{"compound": "P1 Te1 U1", "space_group": "I4/mmm, No. 139", "experiment": "ordered moment 1.44 μB (for U, 4.2 K, neutron powder diffraction)", "method": "HSE06", "density of states within about 0.4 eV of the Fermi level [states/eV per atom]": 0.352, "spin polarisation near the Fermi level [%]": 40.11, "largest spin moment on one atom [μB]": 1.946}
{"compound": "Ba2 Ga2 Nb1 O10 Ta1", "space_group": "P-1, No. 2", "system": "under biaxial strain of +2.4% in the (001) plane", "method": "r²SCAN", "lowest optical phonon at the zone centre (negative if imaginary) [cm⁻¹]": 62.32, "mean electronic relative permittivity": 4.145, "long-wavelength refractive index (mean over directions)": 2.036}
{"compound": "Ag2 Ca1 Zn1", "space_group": "Cmcm, No. 63", "method": "r²SCAN", "states at the Fermi level per eV per atom of its element (Ca 3d)": 0.45, "states at the Fermi level per eV per atom of its element (Ag 4d)": 0.034, "states at the Fermi level per eV per atom of its element (Zn 3d)": 0.005}
{"compound": "Cd1 Mg5 O6", "space_group": "C2/m, No. 12", "system": "magnesium monovacancy (VMg), lattice site 4h, frac. coords 0 0.17 0.5, in the growth limit where the defect forms most readily", "method": "r2SCAN with HSE06 band edges", "remark": "further charges may be stable", "formation energy with Fermi level at valence band top (charge +2) [eV]": 3.99, "formation energy with Fermi level at valence band top (charge -1) [eV]": 4.18, "formation energy with Fermi level at valence band top (charge -2) [eV]": 5.39}
{"compound": "Pt1 Rh2 Zn3 Zr3", "space_group": "P-62m, No. 189", "method": "r²SCAN", "remark": "without LO-TO splitting", "top optical phonon [cm⁻¹]": 215}
{"compound": "C6 Ta1 V5", "space_group": "C2/m, No. 12", "method": "r²SCAN", "resistivity times mean free path along worst axis [×10⁻¹⁶ Ω m²]": 13.8}
{"compound": "Ru1 Sn4 Sr1", "space_group": "I4/mcm, No. 140", "method": "r²SCAN", "net moment [μB per atom]": 0.00}
{"compound": "cubic Y2O3", "system": "germanium at the yttrium position adjacent to fluorine at the oxygen position (GeY–FO)", "method": "HSE06", "metastable transition level above valence band (+2/+1) [eV]": 3.75, "metastable transition level below conduction band (+2/+1) [eV]": 1.90, "metastable transition level above valence band (+1/0) [eV]": 2.81, "metastable transition level below conduction band (+1/0) [eV]": 2.85, "metastable transition level above valence band (-2/-3) [eV]": 5.58, "metastable transition level below conduction band (-2/-3) [eV]": 0.08}
{"compound": "Li3 O4 Re1", "space_group": "I-42m, No. 121", "method": "SCAN", "volume [Å³ per atom]": 10.8}
{"compound": "Ge4 Se9", "space_group": "Pca21, No. 29", "method": "r2SCAN+rVV10 and r2SCAN", "strongest infrared line [cm-1]": 247, "strongest infrared line's intensity [km/mol]": 472, "total infrared intensity [km/mol]": 1718, "highest polar longitudinal frequency [cm-1]": 329}
{"compound": "2H-WS2", "system": "hydrogen at an interstitial site (H_i)", "method": "r²SCAN", "transition level above valence band (+1/0) [eV]": 0.81, "transition level above valence band (0/-1) [eV]": 0.89}
{"compound": "P41212 SiO2(100) on Pnma SrY2O4(001)", "method": "r2SCAN+rVV10", "shortest distance across [Å]": 1.58}
{"compound": "O7 P2 Sn1 Zn1", "space_group": "P-1, No. 2", "method": "r²SCAN", "electrons per atom (filled shells, P 3p)": 1.1, "band centre from the valence band top (filled shells, P 3p) [eV]": -6.50, "electrons per atom (filled shells, O 2p)": 5.1, "band centre from the valence band top (filled shells, O 2p) [eV]": -4.19}
{"compound": "Cu1 Ni1 Se2", "space_group": "P-1, No. 2", "method": "HSE06", "sizes of the largest moments within atomic spheres (Ni) [μB]": 1.12}
{"compound": "CaTe2O5", "space_group": "P21/c", "system": "F on O's site, site 4e at 0.48 0.61 0.09", "method": "HSE06", "transition level above valence band (+1/-1) [eV]": 3.10, "transition level below conduction band (+1/-1) [eV]": 1.61}
{"compound": "La1 N4 Rb2 Re1", "space_group": "I-4, No. 82", "system": "in the unit cell of K2LaReN4", "method": "PBEsol", "mean electron mass [electron masses]": 0.69}
{"compound": "Cd1 Mg1 S3 Zn1", "space_group": "Pm, No. 6", "method": "PBEsol", "volume [Å³ per atom]": 22.1}
{"compound": "Cr1 La1 O6 Te1", "space_group": "P-31c, No. 163", "method": "r2SCAN+U", "field gradient Vzz (La) [×10²¹ V/m²]": -11.2, "field gradient's asymmetry (La)": 0.00, "quadrupole coupling size (La) [MHz]": 55.8, "highest NQR line (La) [MHz]": 12.0, "field gradient Vzz (Cr) [×10²¹ V/m²]": 1.00, "field gradient's asymmetry (Cr)": 0.02}
{"compound": "Co1 P1 Zr1", "space_group": "P21/m, No. 11", "method": "r²SCAN", "interband ε2 (3 eV)": 17, "interband ε2 (5 eV)": 11}
{"compound": "Cs1 Ge1 La1 Se4", "space_group": "P21, No. 4", "method": "r2SCAN+rVV10", "energy above hull [meV/atom]": 0.0, "cohesive energy [eV/atom]": 4.27, "density [g/cm³]": 4.90}
{"compound": "K4 Na1 O12 Pu3", "space_group": "C2/m, No. 12", "method": "r2SCAN+U", "mean Bader basin volume (K) [Å³]": 18.7, "mean Bader basin volume (Na) [Å³]": 8.6, "mean Bader basin volume (Pu) [Å³]": 13.5, "mean Bader basin volume (O) [Å³]": 15.6}
{"compound": "Au8 Mg2 Ni1", "space_group": "Immm, No. 71", "method": "r²SCAN", "field gradient Vzz (Mg) [×10²¹ V/m²]": -1.43, "field gradient's asymmetry (Mg)": 0.31, "quadrupole coupling size (Mg) [MHz]": 6.88, "highest NQR line (Mg) [MHz]": 2.03}
{"compound": "Au1 Ga2 Ni2", "space_group": "P4/mbm, No. 127", "method": "r²SCAN", "energy of formation [eV per atom]": -0.26}
{"compound": "As2 Ni2 Sc1", "space_group": "P4/nmm, No. 129", "method": "r²SCAN", "reflectance (450 nm) [%]": 46, "reflectance (550 nm) [%]": 52, "reflectance (633 nm) [%]": 60, "reflectance (650 nm) [%]": 60}